First-principles data

crystal	space group	system	theory	remark	maximum zone-center phonon frequency (no LO-TO splitting) [cm-1]	experiment
GaB<sub>3</sub>N<sub>2</sub>As<sub>2</sub>	R3m	-	PET-OMat-S (machine-learned potential)	without LO-TO splitting	926	-
AuCuIn	F-43m	-	DFT (PBE)	without LO-TO splitting	157	-
SnSi<sub>3</sub>	P-3m1	-1.5% (10-10) biaxial strain	GFN1-xTB (tight binding)	without LO-TO splitting	476	-
NbZrRuC	P-6m2	-	DFT (PBEsol)	without LO-TO splitting	597	-
w-BN	P63mc	at 16 GPa	DFT (PBEsol)	without LO-TO splitting	1146	BN (hexagonal, AA' stacking, P63/mmc) at ambient pressure: highest zone-centre phonon = 1367 cm⁻¹ (infrared spectroscopy)
rhombohedral Al<sub>4</sub>C<sub>3</sub>	-	+2.25% strain applied along the [0001] axis	DFT (PBEsol)	without LO-TO splitting	809	unstrained Al4C3 (R-3m): highest zone-centre phonon = 864.4 cm⁻¹ (powder, Raman)
Al<sub>2</sub>GaP<sub>2</sub>As	I-4m2	-	PET-OMAD-S (machine-learned potential)	without LO-TO splitting	431	-
1T-SnS<sub>2</sub>	-	+1% (0001) biaxial strain	PBE+D3(BJ)	without LO-TO splitting	325	unstrained SnS2 (P-3m1): highest zone-centre phonon = 339 cm⁻¹ (single crystal, room-temperature far-infrared reflectivity)